Simulation summary

## B1 LaS
optB88-vdW results
density of states within about 0.2 eV of the Fermi level: 0.499 states/eV per atom
mean Fermi velocity: 8.180 10⁵ m/s

## CuGaSi2As4 (I-4)
a calculation of effective masses (r2SCAN on HSE06's structure, without spin-orbit coupling) results
mean hole mass: 0.34 mₑ
density-of-states mass of the electrons: 0.27 mₑ
electron mass in the lightest direction: 0.17 mₑ
electron mass in the heaviest direction: 0.18 mₑ
electrons' distance to the next band at their edge: 0.86 eV
density-of-states mass of the holes: 0.40 mₑ

## Co4NiGe (P-6m2), at 2.5 GPa
DFT-r2SCAN results
density of states within about 0.2 eV of the Fermi level: 0.953 states/eV per atom
spin polarisation near the Fermi level: -63.22 %
largest spin moment on one atom: 1.896 μB

## CuMnF6 (Imma)
DFT-r2SCAN results
volume: 16.4 Å³/atom

## K2MgF4 (I4/mmm)
SevenNet-l3i5 (machine-learned potential) results
remark: without LO-TO splitting
highest zone-center phonon: 442 cm-1

## K2RuO4 (Pnma)
DFT-r2SCAN results
magnetic moment: 0.00 μB/atom

## CaTe3 (P4/mmm), wavelength: 633, thickness: 10
PBEsol, from the optical spectrum results
plasma energy of the free electrons: 7.61 eV

## Zn2InAlO5 (P63/mmc)
WC results
remark: doubtful
hole mass (harmonic mean over directions): 1.380 m_e

## CsGdZnTe3 (Cmcm)
DFT-PBE results
largest atomic moment: 6.90 μB
magnetisation: 0.00 T
lead of parallel spins over the best other order: -5 meV per magnetic atom

## KReN2 (P6_3/mmc)
DFT-r2SCAN results
magnetic moment: 0.00 μB/atom

## rock-salt LiBr (Fm-3m)
DFT-HSE06 results
theoretical least direct gap: 6.21 eV
expt.: band gap 7.6 eV

## K2Co(CO3)2 (P2_1)
r2SCAN+rVV10 results
formation energy: -1.68 eV/atom

## Y2Ag2Cd (I4/mmm)
DFT-PBE results
density: 7.14 g/cm³
energy above competing phases: 1 meV/atom
cohesive energy: 3.19 eV/atom
states at Fermi level: 0.53 per eV per atom

## Tl4(OH)Cl3 (R3m)
vdW-DF-cx results
formation energy: -0.95 eV/atom

## NaFe(CN)3 (R3c), treated as non-magnetic
DFT-r2SCAN results
theoretical least direct gap: 2.38 eV

## Si(CN)Br3 (R3m)
r2SCAN+D4 results
theoretical band gap: 4.91 eV

## Ti2Ni2In (P4/mbm)
DFT-r2SCAN results
shear modulus: 73 GPa
Young's modulus: 188 GPa

## anti-Ruddlesden–Popper Ca4Bi2O
DFT-r2SCAN results
density: 5.33 g/cm³
energy above competing phases: -59 meV/atom
cohesive energy: 3.98 eV/atom

## CaBrCl (P4/nmm)
DFT-r2SCAN results
formation energy: -2.28 eV/atom

## Na2CdSn (P6_3/mmc)
DFT-PBE results
density: 4.07 g/cm³
energy above competing phases: -44 meV/atom
cohesive energy: 1.74 eV/atom
states at Fermi level: 0.08 per eV per atom

## NbI5Cl6 (P-1)
DFT-HSE06 results
theoretical band gap: 1.93 eV

## Mo2(OH)Cl5 (Pm)
r2SCAN+rVV10 results
magnetic moment: 0.00 μB/atom

## Be5Co (F-43m)
DFT-r2SCAN results
density of states within about 0.2 eV of the Fermi level: 0.444 states/eV per atom

## BiSn2Te2 (I4/mmm)
DFT-r2SCAN results
width of the hyperbolic range of photon energy: 0.00 eV
chroma C*: 2
lightness L*: 89
redness a*: 2
yellowness b*: -1
share of sunlight that a flat surface absorbs: 26 %